Simulation summary

Calculations on FeRb2F4 (I4/mmm) with r2SCAN+U yield a net magnetic moment of 0.00 μB per atom.
Calculations on GdSeF (P4/nmm) (fixed GdSF cell) with r2SCAN+SOC yield a net magnetic moment of 2.33 μB per atom.
Calculations on Ir2RbCs3Cl2Br10 (Pmm2) (P = 4 GPa) with HSE12 yield a net magnetic moment of 0.11 μB per atom.
With r2SCAN meta-GGA, we obtain for Zr2Ti2N3 (R-3m) a net magnetic moment of 0.00 μB per atom.
With r2SCAN meta-GGA, we obtain for GaMn5Se8 (F-43m) a net magnetic moment of 0.86 μB per atom.
Calculations on UCrAcO6 (P-31c) with r2SCAN+U yield a net magnetic moment of 0.00 μB per atom.
Calculations on a film with its surfaces parallel to the (010) planes of IrLa2MgO6 (thickness ~8 Å, Se replacing the outermost O atoms) with DFT (PBEsol) yield a net magnetic moment of 0.03 μB per atom.
Calculations on Np3InRb3S8 (R-3m) with r2SCAN+rVV10 yield a net magnetic moment of 0.73 μB per atom.
Calculations on Ti2VPd (P4/mmm) with DFT (PBEsol) yield a net magnetic moment of 0.00 μB per atom.
With r2SCAN meta-GGA, we obtain for Cu2SrBaO4 (P4/mmm) a net magnetic moment of 0.00 μB per atom.
Calculations on RaPo (Fm-3m) with r2SCAN+rVV10 yield a net magnetic moment of 0.00 μB per atom.
Calculations on BiYSr2Se5 (Pnma) with r2SCAN+rVV10 yield a net magnetic moment of 0.00 μB per atom.
Calculations on NiBa3O4 (R-3c) (uniaxial strain ∥ [11-20]: +2.4%, transverse dimensions constant) with DFT (PBEsol) yield a net magnetic moment of 0.25 μB per atom.
With r2SCAN meta-GGA, we obtain for CuSrBaO3 (C2/m) a net magnetic moment of 0.00 μB per atom.
With r2SCANh, we obtain for LaEuSbTe (P4/mmm) (remark: the magnetic order is undecided) a net magnetic moment of 0.00 μB per atom.
Calculations on MgI2·2H2O (C2/m) with r2SCAN+rVV10 yield a net magnetic moment of 0.00 μB per atom.
Calculations on PuO2(O2)·4H2O (C2/c) with r2SCAN+rVV10 yield a net magnetic moment of 0.12 μB per atom.
With DFT (PBEsol), we obtain for Ga2Ti6C (Fm-3m) a net magnetic moment of 0.21 μB per atom.
With r2SCAN+rVV10, we obtain for Nb40Rb2Sb11Te4I2 (Imm2) a net magnetic moment of 0.00 μB per atom.
Calculations on NiMgFrF6 (Imma) with r2SCAN+U yield a net magnetic moment of 0.00 μB per atom.
With r2SCAN+U, we obtain for HfNi2O5 (P21/c) (remark: the magnetic order is undecided) a net magnetic moment of 0.12 μB per atom.
With r2SCAN meta-GGA, we obtain for PuYBaO6 (P-31c) a net magnetic moment of 0.11 μB per atom.
Calculations on Ti2CrN (R-3m) (on the lattice of Zr2CrN) with DFT-LDA yield a net magnetic moment of 1.01 μB per atom.
With r2SCAN meta-GGA, we obtain for Sr2NpHfS6 (P21/c) a net magnetic moment of 0.00 μB per atom.
Calculations on perovskite ErLaO3 with r2SCAN meta-GGA (remark: 4f moments left out) yield a net magnetic moment of 0.00 μB per atom.
Calculations on PuAgKBr5 (C2/c) with r2SCAN+U yield a net magnetic moment of 0.62 μB per atom.
With r2SCAN meta-GGA, we obtain for Mn22CrC6 (Fm-3m) a net magnetic moment of 0.00 μB per atom.
Calculations on Al8Fe4Th (I4/mmm) with r2SCAN meta-GGA yield a net magnetic moment of 0.00 μB per atom.
Calculations on hexagonal GaPtMn with revPBE (remark: in its own antiferromagnetic order) yield a net magnetic moment of 0.00 μB per atom. When it is measured, the saturation moment per atom is 1.1 μB (single crystal, 2 K, SQUID-VSM magnetometry).
With r2SCAN+rVV10, we obtain for K2CeScTe4 (P2/m) a net magnetic moment of 0.00 μB per atom.
With BLYP, we obtain for AlB2-type CrB2 (P6/mmm) a net magnetic moment of 0.52 μB per atom.
Calculations on Tl5Au6Cs3 (Immm) with r2SCAN meta-GGA yield a net magnetic moment of 0.00 μB per atom.